{"compound": "ThCr2Si2-type ScCo2Si2", "method": "r2SCAN", "total solar absorptance of a smooth, flat surface [%]": 45, "plasmonic FOM (−Re ε/Im ε) at 633 nm": 0.29, "optical reflectivity at a wavelength of 633 nm [%]": 52, "reflectance contrast between polarisations at 633 nm [points]": 23, "plasma frequency anisotropy ω_p,mid/ω_p,max along the principal axes": 0.69}
{"compound": "BeP2O4F4", "space_group": "C2/c", "method": "r2SCAN", "magnetic moment [μB per atom]": 0.00}
{"compound": "cubic germanium monotelluride", "space_group": "Fm-3m", "method": "r2SCAN+rVV10", "heat of formation [eV/atom]": -0.02, "observed": "GeTe (R3m): formation enthalpy = -33.5 kJ/mol"}
{"compound": "Dy2WOsB4", "space_group": "Pmn21", "method": "PBE", "density ρ [g/cc]": 12.03, "energy relative to the most stable decomposition products [meV/atom]": 44, "density of states at the Fermi level [per eV per atom]": 0.20}
{"compound": "CrB-type ThPt", "method": "r2SCAN", "heat of formation [eV/atom]": -1.31}
{"compound": "Ba5PdCdPb", "space_group": "Fmmm", "method": "r2SCAN", "heat of formation [eV/atom]": -0.49}
{"compound": "Y2In", "space_group": "P63/mmc", "method": "r2SCAN", "density ρ [g/cc]": 5.70, "energy relative to the most stable decomposition products [meV/atom]": -2, "cohesive energy of the solid [eV/atom]": 4.04}
{"compound": "ReCoB", "space_group": "Pnma", "method": "r2SCAN", "cell volume per atom [Å3/atom]": 9.8, "observed": "volume = 9.94 Å³/atom (diffraction)"}
{"compound": "Gd2Fe2SiC", "space_group": "Immm", "method": "PBEsol+DMFT at 600 K with a fixed double counting, paramagnetic", "paramagnetic DMFT band gap [eV]": 0.0, "mass renormalisation factor within DMFT": 1.4, "DMFT Sommerfeld coefficient per mole of formula units [mJ/(mol K²)]": 7.8, "instantaneous local moment (DFT+DMFT) [μB]": 1.81, "long-time local moment from DMFT [μB]": 0.4}
{"compound": "WTa2Pt", "space_group": "P4/mmm", "method": "r2SCAN", "lowest zone-center optical phonon frequency (negative if imaginary) [cm⁻¹]": 42.81}
{"compound": "Ca2AsCl", "space_group": "R-3m", "method": "PBEsol", "heat of formation [eV/atom]": -1.68}
{"compound": "YScN2", "space_group": "P3m1", "method": "PET-OMAD-S (machine-learned potential)", "modulus of rigidity (Hill average) [GPa]": 53.31, "VRH Young's modulus [GPa]": 141.8, "c11 [GPa]": 193.2, "c12 [GPa]": 145.9, "c13 [GPa]": 92.38, "c33 [GPa]": 207.7}